DFT results

Ni<sub>4</sub>Pt<sub>3</sub> [Immm], (010) slab, t<sub>film</sub> = 3.6 Å; PBEsol+DMFT; electronic specific heat coefficient 152.11 mJ/(mol K²)
Al<sub>2</sub>LaPt<sub>5</sub> [Immm]; DFT (r2SCAN); ΔE<sub>hull</sub> 89 meV/atom; cohesive energy (E<sub>coh</sub>) 5.96 eV per atom; DOS at E<sub>F</sub> 0.45 per eV per atom; Sommerfeld constant without mass enhancement 8.48 mJ/(mol K²); crystal density 13.81 g/cm3; formation enthalpy with spin-orbit coupling -0.982 eV per atom
Mn<sub>3</sub>Pt<sub>12</sub>Sb [P4/mmm]; DFT (r2SCAN); ΔE<sub>hull</sub> 24 meV/atom; cohesive energy (E<sub>coh</sub>) 5.46 eV per atom; DOS at E<sub>F</sub> 0.69 per eV per atom; Sommerfeld constant without mass enhancement 25.9 mJ/(mol K²); crystal density 17.74 g/cm3; formation enthalpy with spin-orbit coupling -0.407 eV per atom
NaCl-type CHf; DFT (PBEsol); coefficient of linear expansion at 300 K averaged over the three principal axes 5.345 ppm/K; mean Gruneisen parameter ⟨γ⟩ (300 K) 1.603; isobaric heat capacity at 300 K 37.90 J/(mol K); entropy (298.15 K) 38.84 J/(mol K) [lab value: linear thermal expansion coefficient = 6.4 10⁻⁶/K (cubic, 298 to 1273 K), heat capacity = 34.43 J/(mol K) (298 K), standard entropy = 40.1 J/(mol K) (298 K)]
TiNi2Al5 [P2/m]; PBEsol+DMFT; electronic specific heat coefficient 11.616 mJ/(mol K²)
CoIr<sub>2</sub>MnTa<sub>2</sub>Zn<sub>2</sub> [P-4m2]; DFT (r2SCAN); ΔE<sub>hull</sub> 27 meV/atom; cohesive energy (E<sub>coh</sub>) 5.55 eV per atom; DOS at E<sub>F</sub> 0.30 per eV per atom; Sommerfeld constant without mass enhancement 5.68 mJ/(mol K²); crystal density 14.23 g/cm3; formation enthalpy with spin-orbit coupling -0.416 eV per atom
MnCoS2 [P-4m2], sheet, 2 layers; PBEsol+DMFT; electronic specific heat coefficient 12.372 mJ/(mol K²)
FeNb<sub>4</sub>Se<sub>20</sub>V<sub>3</sub> [Pm]; r²SCAN+rVV10; ΔE<sub>hull</sub> 5 meV/atom; cohesive energy (E<sub>coh</sub>) 4.37 eV per atom; DOS at E<sub>F</sub> 0.32 per eV per atom; Sommerfeld constant without mass enhancement 20.7 mJ/(mol K²); crystal density 5.91 g/cm3
HoMnO<sub>3</sub> [Pnma]; r²SCAN+U; C<sub>V</sub> at 50 K 14.5 J/(mol K); C<sub>V</sub> at 100 K 39.0 J/(mol K); C<sub>V</sub> at 200 K 78.0 J/(mol K); C<sub>V</sub> at 298 K 98.0 J/(mol K); C<sub>V</sub> at 600 K 117.0 J/(mol K); C<sub>V</sub> at 1000 K 121.5 J/(mol K) [lab value: HoMnO3 (P63cm): heat capacity = 105.7 J/(mol K) (298 K, one fit to own DSC data)]
F<sub>6</sub>GeSr [R-3]; DFT (r2SCAN); C<sub>V</sub> at 50 K 44.0 J/(mol K); C<sub>V</sub> at 100 K 84.0 J/(mol K); C<sub>V</sub> at 200 K 136.8 J/(mol K); C<sub>V</sub> at 298 K 163.2 J/(mol K); C<sub>V</sub> at 600 K 188.8 J/(mol K); C<sub>V</sub> at 1000 K 195.2 J/(mol K)
NTc<sub>2</sub> [P6<sub>3</sub>/mmc]; DFT (r2SCAN); ΔE<sub>hull</sub> 0.0 meV/atom; cohesive energy (E<sub>coh</sub>) 5.98 eV per atom; DOS at E<sub>F</sub> 0.46 per eV per atom; Sommerfeld constant without mass enhancement 3.27 mJ/(mol K²); crystal density 10.44 g/cm3
Ba<sub>4</sub>LuO<sub>12</sub>Re<sub>2</sub> [R-3m]; DFT (r2SCAN); C<sub>V</sub> at 50 K 103 J/(mol K); C<sub>V</sub> at 100 K 209 J/(mol K); C<sub>V</sub> at 200 K 329 J/(mol K); C<sub>V</sub> at 298 K 388 J/(mol K); C<sub>V</sub> at 600 K 448 J/(mol K); C<sub>V</sub> at 1000 K 464 J/(mol K)